CsCl-type YZn by PBE (remark: doubtful) => density of states within about 0.4 eV of the Fermi energy 0.918 states/eV per atom
U2WRuB8 [Amm2], NSP calculation by r²SCAN => atomic volume 10.2 Å³/atom
Sc2Zr2NS3 [R3m] by r²SCAN => formation energy per atom -1.95 eV per atom
Sr3PbO4 [Pm-3m] by r²SCAN => electron DOS mass 1.645 m₀, effective electron mass mn* in the direction of lowest mass 0.489 m₀, electron effective mass in the heaviest direction 0.489 m₀, energy of the next band above the CBM at the same k-point, relative to the CBM 0.00 eV, hole DOS mass 0.193 m₀, hole effective mass in the lightest direction 0.202 m₀
Cs2Ge2IBr5 [Pm] by r2SCAN+rVV10 => crystal density 4.30 g/cc, energy above the convex hull of competing phases 5 meV atom⁻¹, cohesive energy of the solid 3.04 eV per atom
Cs2ZrTeI4 [P4mm] by r²SCAN => crystal density 4.17 g/cc, cohesive energy of the solid 3.22 eV per atom
HfTiN2Cl2 [Pmm2] by PBE+D3(BJ) => frequency of the lowest Γ-point optical mode (negative values denote imaginary frequencies) 86.48 cm^-1
HfNb3Ge [I4/mmm] by r²SCAN => formation energy per atom -0.35 eV per atom
Hf3VSe8 [C2/m], two-dimensional crystal, 2-layer by PBE+D3(BJ) (remark: doubtful) => cleavage energy 0.49 J/m2
anatase TiO2 [I41/amd], at 3 GPa by PBEsol => frequency of the lowest Γ-point optical mode (negative values denote imaginary frequencies) 147.5 cm^-1, direction-averaged lattice contribution to the thermal conductivity at room temperature 10.40 W/m-K, in-plane (⊥ c) lattice thermal conductivity at room temperature 12.52 W/m-K, lattice contribution to the c-axis thermal conductivity at room temperature 6.152 W/m-K, direction-averaged lattice contribution to the thermal conductivity at room temperature with every element isotopically pure 10.43 W/m-K; vs measured: TiO2 (I41/amd): thermal conductivity = 13.9 W/(m K) (film, 345 nm, in the basal plane, 295 K, beam-offset time-domain thermoreflectance), thermal conductivity = 4.3 W/(m K) (film, 345 nm, along c, 295 K, time-domain thermoreflectance); TiO2 (anatase, I41/amd): thermal conductivity = 5.7 W/(m K) (300 nm polycrystalline sputtered film, through-thickness, electrical conductivity below 3 S/m, pulsed light heating thermoreflectance)
vulcanite CuTe, two-dimensional crystal, 4-layer by rVV10 => cleavage energy 0.43 J/m2
Sc3Al2N4 [R-3m] by r²SCAN => atomic volume 11.7 Å³/atom
NaTe3 [P-3c1] by r2SCAN+rVV10 => calculated band-gap energy 0.64 eV
melilite-type Sr2MnGe2O7 by PBEsol+DMFT at 600 K, paramagnetic => largest equal-time local moment ⟨m_z²⟩^(1/2) from dynamical mean-field theory (DMFT) 4.85 Bohr magnetons, DMFT long-time local moment along one axis in the paramagnetic state, maximum over sites 4.8 Bohr magnetons, Eg (DMFT, paramagnetic) 3.5 eV; vs measured: band gap = 3.5 eV (powder, diffuse reflectance)
Ga3Si5P2 [Pmma] by PBEsol, Reuss's bound at 300 K => PBEsol Reuss bulk modulus KR at room temperature 81 GPa
TaNSe [P2_13] by r²SCAN => crystal density 9.95 g/cc, cohesive energy of the solid 6.04 eV per atom